First-principles data

compound, symmetry, theory, result, measured
YBCO-124 (Ba2YCu4O8), -, LAK, C33 190 GPa; C44 16.2 GPa; C66 56.4 GPa, -
LiIr2Ge2, I4/mmm, PBEsol, C33 197.5 GPa; C44 8.23 GPa; polycrystalline Poisson's ratio ν (Hill average) 0.394, -
thulium phosphate, I4_1/amd, r2SCAN+D4, C33 408 GPa; C44 89.2 GPa; C66 22.8 GPa, "C44 67 GPa (zircon, earlier measurement), C66 16 GPa (zircon, earlier measurement)"
rock salt lithium iodide, -, HSEsol, C33 39.8 GPa; C44 15.6 GPa; C66 15.6 GPa, "C44 13.5 GPa (single crystal, 298 K)"